- α-Li2Te2O5: r2SCAN bulk modulus B_0 25 GPa
- ordered NaIn0.5Ga0.5S2 (space group I-4), at the lattice parameters of Na2InGaSe4: PBEsol lowest optical-branch frequency at the BZ center (negative for an imaginary mode) 69.60 cm^-1, one-third of the trace of the high-frequency dielectric tensor 4.634, direction-averaged n(0) 2.153, n_e − n_o 0.028
- MnIn2TiO6 (space group R3): r2SCAN+U d_NN(Ti–O) 1.92 angstrom, d_NN(Mn–O) 2.08 angstrom, d_NN(In–O) 2.10 angstrom
- orthorhombic Sb2Se3 (space group Pnma): PET-OMat (a learned potential that was trained on PBE), at its own relaxed structure and not DFT's enthalpy of formation -0.26 eV atom⁻¹ [expt.: formation enthalpy = -128.7 kJ/mol (298.15 K, weighted average of two determinations, calorimetry)]
- Pnma IrGe(101)/P63/mmc InSe(0001) Schottky contact: r2SCAN+rVV10 with HSE06 band edges (remark: this method failed a lab check: a barrier's change between two metals on one substrate) E_c − E_F at the interface 0.0254 eV, E_F − E_v at the interface 1.10 eV
- La2Au5Al8Si2 (space group Cmmm): r2SCAN modulus of elasticity in shear 50.2 GPa, Young modulus 131 GPa, Poisson's ratio 0.30, density 7.69 g cm⁻³, K 109 GPa, elastic anisotropy (universal index) 0.14
- GaCrO3 (space group C2/c): r2SCAN density 5.36 g cm⁻³, decomposition energy ΔE_d (compound minus competing phases) 9 meV/atom, cohesive energy (E_coh) 5.22 eV atom⁻¹
- K4NaU3O12 (space group Im-3m): r2SCAN absorptive part of the interband relative permittivity at 3 eV 1.7, absorptive part of the interband relative permittivity at 5 eV 2.0
- cubic CaGeO3 perovskite (space group Pm-3m): r2SCAN enthalpy of formation -2.42 eV atom⁻¹ [expt.: CaGeO3 (P-1): formation enthalpy = -1280 kJ/mol (298 K, thermochemical tables)]
- KCl (space group P63/mmc): r2SCAN enthalpy of formation -2.21 eV atom⁻¹ [expt.: KCl (sylvite, Fm-3m): formation enthalpy = -104.3 kcal/mol]
- CoNb3S6 (space group P6322), (0001)-oriented surface, terminated by half a layer of Co, with 3 S beneath: r2SCAN atom-projected moment m of the Co atoms closest to the surface 1.90 μ_B
- Ru2Ir2Co (space group R3m): r2SCAN (remark: doubtful) elastic stiffness constant C44 149.7 GPa, Hill-averaged Poisson ratio 0.250, polycrystalline longitudinal elastic wave velocity v_l 5.883 km s⁻¹, v_t (polycrystal) 3.395 km s⁻¹, Θ_D (elastic) 472.3 K
- Ba2LaRuO6 (space group R-3), uniaxial [0001] strain of +2%: TASK (remark: not the ground state) net magnetization 0.30 μB per atom
- YRh2Si (space group Cmcm): r2SCAN D(E_F) 0.40 per eV per atom
- Ni3Sc in contact with a-Al2O3: r2SCAN with HSE06 band edges (remark: a learned potential made the glass; doubtful) E_F − E_v at the interface 4.501 eV
- Fm-3m RbBr(100) on a Fm-3m PbSe(100) substrate: r2SCAN+rVV10 with HSE06 band edges valence band lineup (RbBr measured from PbSe) -2.35 eV, conduction band lineup (RbBr measured from PbSe) 2.70 eV